Computed values

Cu4Au3Al (space group P4/mmm, #123) by r2SCAN -> energy of formation -0.1 eV/atom
TaNi14Zn (space group P4/mmm) by r2SCAN -> energy of formation -0.1 eV/atom
Sc6Ga2CO (space group Fm-3m) by r2SCAN -> energy of formation -1.2 eV/atom
Ga3Pu(BO3)4 (space group C2, #5) by r2SCAN+U -> energy of formation -2.6 eV/atom
MoNiSi (space group P2_1/m, #11) by r2SCAN -> energy of formation -0.5 eV/atom
Bi3FeO7 (space group P21) by r2SCAN+U -> energy of formation -1.3 eV/atom
KAlH2 (space group Cmcm, #63) by r2SCAN -> energy of formation -0.3 eV/atom
FrCsMnF5 (space group Pmmm, #47) by r2SCAN+rVV10 -> energy of formation -3.1 eV/atom
LaMn2AsN2 (space group P2_1/m, #11) by r2SCAN -> energy of formation -0.7 eV/atom
Li2HgSBr2 (space group Cmc2_1, #36) by HSE06+D3 -> energy of formation -1.2 eV/atom
LiZrCl4 (space group P2/m, #10) by r2SCAN+rVV10 -> energy of formation -2.1 eV/atom
TaOAt2 (space group C2/m) by r2SCAN+rVV10 -> energy of formation -1.3 eV/atom
Ti2Ga (space group P6_3/mmc, #194) by HSEsol -> energy of formation -0.5 eV/atom; vs experiment: formation enthalpy = -117 kJ/mol (by high-temperature direct synthesis calorimetry)
In2Mo5O10 (space group P-1) by r2SCAN -> energy of formation -1.9 eV/atom
Ti6Nb2MoNi3 (space group Cmmm, #65) by r2SCAN+rVV10 -> energy of formation -0.2 eV/atom
CaNi2Al9 (space group I41/amd) by r2SCAN -> energy of formation -0.3 eV/atom
BaIrPtS5O (space group P1, #1) by PBEsol -> energy of formation -0.7 eV/atom
Ba3SnCl8 (space group I4/mmm) by r2SCAN+rVV10 -> energy of formation -2.5 eV/atom
Ag2CuIn3 (space group P3m1) by r2SCAN -> energy of formation 0.1 eV/atom
NZP-type RbTi2(PO4)3 by B3LYP -> energy of formation -2.8 eV/atom
SbC2N2F5 (space group Cmcm, #63) by r2SCAN+rVV10 -> energy of formation -1.2 eV/atom
BaPd2Sb2 (space group I4/mmm, #139) by r2SCAN+rVV10 -> energy of formation -0.9 eV/atom
In4Al3P4Bi3 (space group R3m, #160) by OFR2 (remark: doubtful: it includes the strain energy of another functional's geometry) -> energy of formation -0.2 eV/atom
Ga2TeSe (space group P2/m) by rev-vdW-DF2 -> energy of formation -0.4 eV/atom